Calculated properties

Q: What does DFT (LDA) give for Bi1 S1 Sc2 (space group R3̄m, no. 166)?
A: The bulk modulus K is 92 GPa.

Q: What does DFT-r2SCAN give for Co12 P7 Pr2 (space group P6̄, no. 174)?
A: The bulk modulus K is 187 GPa.

Q: What does DFT-r2SCAN give for Zn3BeTe4 (space group P-43m)?
A: The bulk modulus K is 52 GPa.

Task: estimate the DFT-r2SCAN result for C1 Hf2 N1 (space group P6₃/mmc, no. 194).
Answer: bulk modulus K 252 GPa

Q: What does r2SCAN+rVV10 give for Cu1 Nb2 Te4 (space group Pm, no. 6)?
A: The bulk modulus K is 66 GPa.

Task: estimate the DFT-r2SCAN result for C1 Cr2 Si2 Y1 (space group P4/mmm, no. 123).
Answer: bulk modulus K 154 GPa

Task: estimate the r2SCAN+U result for Ba1 Ho2 Ni1 O5 (space group Immm, no. 71).
Answer: bulk modulus K 150 GPa

Q: What does r2SCAN+rVV10 give for In2 Pt2 Sc1 (space group P3̄m1, no. 164)?
A: The bulk modulus K is 132 GPa.

Task: estimate the PET-MAD-S 1.6+D3(BJ) (machine-learned potential) result for O6 Ra1 Sb2 (space group P3̄1m, no. 162).
Answer: bulk modulus K 89 GPa

Task: estimate the DFT-r2SCAN result for Ca3Pt2Zn4 (space group C2/m).
Answer: bulk modulus K 52 GPa

Q: What does DFT-r2SCAN give for ScTi2NbN4 (space group P2/m)?
A: The bulk modulus K is 282 GPa.

Q: What does DFT (LDA) give for Ga2 O1 Sc6 (space group Fm3̄m, no. 225)?
A: The bulk modulus K is 91 GPa.

Task: estimate the DFT-r2SCAN result for Al1 Ge7 Sc4 (space group I4̄m2, no. 119).
Answer: bulk modulus K 86 GPa

Q: What does DFT-r2SCAN give for Er1 Tb6 Te8 (space group Fm3̄m, no. 225)?
A: The bulk modulus K is 58 GPa.

Q: What does DFT-r2SCAN give for FeCo4Al3 (space group P4/mmm)?
A: The bulk modulus K is 192 GPa.

Task: estimate the DFT-r2SCAN result for ordered Hf₀.₅Ti₀.₅Pd₂ (space group C2/m, no. 12).
Answer: bulk modulus K 173 GPa

Task: estimate the HSE06+D3(BJ) result for ZrSe2I2 (space group C2/m).
Answer: bulk modulus K 23 GPa

Task: estimate the DFT-r2SCAN result for O4 Sn1 W1 (space group Pnna, no. 52).
Answer: bulk modulus K 82 GPa
When O4 Sn1 W1 (Pnna) is measured, the bulk modulus is 73.6 GPa (synchrotron powder XRD in a diamond-anvil cell).

Task: estimate the DFT-r2SCAN result for Mn1 Nb5 (space group P4/mmm, no. 123).
Answer: bulk modulus K 144 GPa

Task: estimate the DFT-r2SCAN result for Pd3Bi4 (space group C2/m).
Answer: bulk modulus K 84 GPa

Q: What does PET-OMat-S (machine-learned potential) give for Au4 In1 Lu1 (space group Cmmm, no. 65)?
A: The bulk modulus K is 104 GPa.

Task: estimate the DFT-r2SCAN result for Cu2MgZrS4 (space group I-4).
Answer: bulk modulus K 73 GPa

Q: What does r2SCAN+U+rVV10 give for CoC2O4·4H2O (space group P-1)?
A: The bulk modulus K is 26 GPa.

Task: estimate the DFT-PBEsol result for ordered Al₀.₇₅Ga₀.₂₅N (space group Cm, no. 8).
Answer: bulk modulus K 199 GPa

Task: estimate the DFT-r2SCAN result for Ag2 In3 Y2 (space group C2/m, no. 12).
Answer: bulk modulus K 75 GPa

Q: What does DFT-r2SCAN give for Cu4 Ga3 La2 Sn1 (space group P4̄m2, no. 115)?
A: The bulk modulus K is 91 GPa.

Task: estimate the r2SCAN+U+rVV10 result for Co2(TeO3)Cl2 (space group P21/m).
Answer: bulk modulus K 54 GPa

Task: estimate the r2SCAN+rVV10 result for C₆H₁₀N₈O₁₂Sr (space group C2/c, no. 15).
Answer: bulk modulus K 30 GPa

Q: What does DFT-r2SCAN give for Ge2 Mg2 P3 Sb1 (space group C2, no. 5)?
A: The bulk modulus K is 62 GPa.

Task: estimate the DFT-r2SCAN result for Ba1 In1 (space group Cmcm, no. 63).
Answer: bulk modulus K 24 GPa

Task: estimate the DFT-r2SCAN result for Al1 Nb1 Ni6 (space group P6̄m2, no. 187).
Answer: bulk modulus K 218 GPa

Task: estimate the PET-OMat-S+D3(BJ) (machine-learned potential) result for Be1 Br3 Cs1 (space group Cmc2₁, no. 36) (remark: doubtful: it relaxed to a cell whose proportions differ from the given one's by over 8%).
Answer: bulk modulus K 10 GPa